Calculated properties

With r2SCAN+D3(BJ), we obtain for trigonal TiPt$_2$S$_3$Se$_3$ [No. 156] (+0.8% biaxial strain in the (0001) plane) an E$_{strained}$ − E$_{unstrained}$ of 1.393 meV/atom and an average in-plane stress (tensile positive) of 1.371 GPa. With r2SCAN, we obtain for CrO(SeO4) [P-1] a largest sphere-integrated spin magnetic moment of 2.01 μB. Calculations on tetragonal Pt$_2$AgAu [No. 99] with r2SCAN yield a d$_{NN}$(Pt–Pt) of 2.79 Å, a d$_{NN}$(Ag–Ag) of 2.80 Å and a d$_{NN}$(Au–Au) of 2.80 Å. With G0W0 with spin-orbit coupling, we obtain for orthorhombic Bi$_2$O$_3$ [No. 56] a computed VBM–CBM gap of 3.55 eV. In experiments on Bi2O3 (phase not stated), the band gap is 2.8 eV (n-type). With r2SCAN, we obtain for tetragonal La$_2$NiCu$_3$Si$_4$ [No. 115] a plasma energy of 4.82 eV, an rms band velocity at the Fermi level of 6.42 ×10⁵ m/s, a ρ·λ of 13.8 ×10⁻¹⁶ Ω m², an ω$_p$,min of 4.76 eV, a maximum plasma frequency of 4.95 eV and a resistivity–mean free path product along the best axis of 13.5 ×10⁻¹⁶ Ω m². With r2SCAN, we obtain for orthorhombic Pb$_3$Ho$_2$Sn$_3$S$_{12}$ [No. 26] an elastic tensor component C$_{44}$ of 30.4 GPa, an elastic tensor component C$_{55}$ of 32.2 GPa and an elastic tensor component C$_{66}$ of 38.7 GPa. With r2SCAN+D3(BJ), we obtain for ZnSn3O4 [I4mm] an average volume per atom of 16.7 Å3/atom. With r2SCAN, we obtain for rhombohedral SmCuO$_2$ [No. 166] an average volume per atom of 16.5 Å3/atom. Measurements on SmCuO2 (R-3m) find a volume of 16.51 Å³/atom (diffraction).